1. TlSr2InV2O10 [#2], Vac_O^{0}: r²SCAN change of the net moment by a vacancy 0.00 μB
2. SrCaAu2Bi2 [P-3m1]: r2SCAN+rVV10 plasma frequency 1.51 eV, rms Fermi velocity 6.13 ×10⁵ m/s, resistivity times mean free path 147 ×10⁻¹⁶ Ω m², lowest plasma frequency 0.64 eV, highest plasma frequency 1.80 eV, resistivity times mean free path along best axis 107 ×10⁻¹⁶ Ω m²
3. LMP [#63]: r2SCAN+U mean on site force constant (Li) 57 N/m, mean on site force constant (Mn) 138 N/m, mean on site force constant (P) 1003 N/m, mean on site force constant (O) 325 N/m
4. Rh7Ir3 [#12], In in dilute solid solution: PBEsol heat of solution of In on Ir's site -0.52 eV, heat of solution of In on Ir's site at saturation 0.34 eV, change of volume by one atom of In on Ir's site 4.5 Å³
5. Ba2BiSbO6(10-11) covered by Ag2SO4(001): r2SCAN+rVV10 with HSE06 band edges valence offset (film less substrate) -0.75 eV
6. MgRuGe2 [#63]: r²SCAN states at the Fermi level 0.24 per eV per atom
7. MgHfNi2 [#123]: r²SCAN states at Fermi level with spin-orbit coupling 0.60 per eV per atom, cohesive energy with spin-orbit coupling 4.53 eV/atom
8. a-Al0.59Nb0.41O1.91: r²SCAN (remark: a learned potential made the glass) static dielectric constant 13.553
9. TlCrVCl6 [#163]: r2SCAN+U+rVV10 magnetisation 0.29 T
10. Y2NiCoO6 [#14]: HSE06 electronic permittivity 6.89, refractive index 2.62, birefringence 0.090, reflectance below the gap 0.201, electronic polarisability 16.9 Å³ per formula unit
11. Ca6SnO8 [#225], absolute temperature 600 K: r²SCAN frequency below which heat is carried (50%) 74 cm-1, frequency below which heat is carried (90%) 239 cm-1
12. Ba2InSbSe5 [#36], K_Ba, Wyck. 4a, frac. coords. 0 0.13 0.38, most defect-favoring growth limit: r2SCAN+rVV10 with HSE06 band edges (remark: By its imaginary polar vibration the perfect crystal would distort at 0 K, and these numbers are for the undistorted form) formation energy with Fermi level in mid gap -0.15 eV
13. Ba2AgBiO6 [#225]: r²SCAN electrons per atom (filled shells, Ag 4d) 9.0, band centre from the Fermi level (filled shells, Ag 4d) -4.45 eV, electrons per atom (filled shells, Ba 5p) 5.9, band centre from the Fermi level (filled shells, Ba 5p) -11.17 eV, electrons per atom (filled shells, Bi 6s) 1.0, band centre from the Fermi level (filled shells, Bi 6s) -9.21 eV
14. ordered W0.5Mo0.5Se2 [#35]: r²SCAN r2SCAN gap without the coupling 1.10 eV; vs measured: W0.5Mo0.5Se2 (monolayer, P63/mmc): optical gap = 1.65 eV (monolayer, 12 K, photoluminescence)
15. CsAcPdO3 [#12]: r²SCAN nearest neighbours (Pd–O) 2.04 Å, nearest neighbours (Ac–O) 2.50 Å, nearest neighbours (Cs–O) 3.01 Å
16. Ag4Al3 [Immm], +2% biaxial strain in the (001) plane: EAM (force field) (remark: doubtful: it relaxed to a cell whose proportions differ from the given one's by over 8%) lowest optical phonon at the zone centre (negative if imaginary) 26.28 cm⁻¹
17. scheelite SrWO4 [I41/a], temperature: 300: Boltzmann equation in the hybrid HSE06 mean lattice thermal conductivity at 300 K by the Boltzmann equation in HSE06 2.59 W/(m K), lattice thermal conductivity in its worst direction at 300 K by the Boltzmann equation in HSE06 2.55 W/(m K), ratio of the best direction's lattice thermal conductivity to the worst's at 300 K by the Boltzmann equation in HSE06 1.02, mean width of the phonons, as a share of their frequency, in HSE06 at 300 K 2.4 %, share of the lattice thermal conductivity that is tunnelling between modes at 300 K by the Boltzmann equation in HSE06 9.49 %; vs measured: thermal conductivity = 3 W/(m K) (single crystal, 298 K)
18. NiFe [#141]: PBEsol net moment 1.62 μB/atom; vs measured: Fe0.5Ni0.5 (alloy, Fm-3m): saturation moment per atom = 1.56 μB (single crystal, 300 K, disordered, volume magnetization)
19. Cs2CaH2Cl2 [I4/mmm]: an estimate of Ce³⁺'s light (PBEsol ΔSCF and a learned potential's force constants) estimated Stokes shift of Ce³⁺ 0.38 eV, estimated width of each of Ce³⁺'s two emission bands at 300 K 316 meV
20. Sr2MnTe2F2(110) slab [#115], terminated by Sr2Te2 over MnF2 and, on the other side, terminated by MnF2 over Sr2Te2: r²SCAN mean surface energy 0.59 J/m², filled surface states above valence top 0.18 eV, empty surface states below conduction bottom 0.21 eV, mean tensile surface stress averaged over directions 0.0 N/m
21. RbTl2RhBr6 [P21/c]: r2SCAN+rVV10 energy above hull 50 meV/atom, cohesive energy 3.00 eV/atom, density 5.61 g/cm³, formation energy with spin-orbit coupling -0.935 eV/atom
22. rock-salt calcium monotelluride: r2SCAN, corrected for spin-orbit coupling energy of formation -1.92 eV/atom; vs measured: formation enthalpy = -63 kcal/mol
23. ZnAlON [#29], absolute temperature 300 K: r²SCAN lattice thermal conductivity (a) 28 W/(m K), lattice thermal conductivity (b) 24 W/(m K), lattice thermal conductivity (c) 33 W/(m K)
24. MgPdAu2 [#123]: HSE06 calculated band gap 0.00 eV
25. CsRbUSe3 [#15]: r2SCAN+rVV10 band centre from the valence band top (filled shells, U 5f) -0.50 eV, electrons per atom (filled shells, Se 4p) 4.7, band centre from the valence band top (filled shells, Se 4p) -1.81 eV
26. Ag2In2SiSe6 [#9]: r2SCAN+rVV10 and r2SCAN largest shear thickness coupling k2 2.3 %, largest clamped film e31f 0.23 C/m², largest harvesting figure 0.51 GPa
27. CdGa2SeS3 [#1]: r²SCAN energy above hull 3 meV/atom, cohesive energy 3.41 eV/atom, density 4.28 g/cm³
28. silver tetrathiophosphate [#31], Bi_S (site 2 of 3), substituted fraction x = 1/16: r²SCAN substitution energy 2.20 eV
29. ordered ZrS1.25Se0.5Te0.25 [#156], external pressure of 6 GPa: GFN1-xTB (tight binding) (remark: doubtful: it relaxed to a cell whose proportions differ from the given one's by over 8%) volume 20.3 Å³/atom
30. RbMnO2 [P-1], (010) surface, ending in Rb over Rb and 3 O, from the bulk band edges: HSE06 surface electron affinity -0.09 eV
31. Sr3Y3ScSe8 [#166]: r2SCAN+rVV10 volume 27.5 Å³/atom
32. monoclinic hafnium dioxide [#14], Ti_i: DD-RSH-CAM zero phonon line (hole capture at charge +2) 3.96 eV, relaxation energy (hole capture at charge +2) 1.02 eV, mean phonon energy (hole capture at charge +2) 63 meV, lower bound on the Huang Rhys factor (hole capture at charge +2) 16.2, classical barrier to nonradiative capture (hole capture at charge +2) 2.13 eV, emission peak if radiative (hole capture at charge +2) 2.94 eV